Formula & Symmetry & Case & experiment & Method & Volume [A^3/atom] \\
\hline
V2OCl4 & P-1 & - & - & r2SCAN+U+rVV10 & 20.5 \\
Ta₂Nb₃Hg & Cmmm & - & - & OFR2 & 17.9 \\
CaHfCu₄Al₂ & P-6m2 & - & - & SOGGA11 & 18.1 \\
Cs₃VO₄ (caesium orthovanadate) & Imm2 & - & - & r2SCAN meta-GGA & 24.0 \\
PdRh2Te6 & C2/m & - & - & r2SCAN meta-GGA & 24.8 \\
C₁₆H₁₀ZnN₄O₂ & P-1 & 4 GPa & - & HSE06+D3 & 8.5 \\
CaPbO₃ (calcium metaplumbate) & C2/m & - & - & DFT (PBEsol) & 15.2 \\
Al2SiO5 & Cc & - & Al2SiO5 (P-1): volume = 9.14 Å³/atom (diffraction) & r2SCAN meta-GGA & 8.4 \\
SrAuSi & P6₃/mmc & - & - & HISS & 24.6 \\
Li₂AgF₄ & C2/c & - & - & r2SCAN meta-GGA & 10.9 \\
Zr4AuIn & P2/m & - & - & DFT (PBEsol) & 20.8 \\
Ba₃Gd₂P₄S₁₆ & Pbcn & - & volume = 24.87 Å³/atom (293 K, diffraction) & rev-vdW-DF2 & 24.8 \\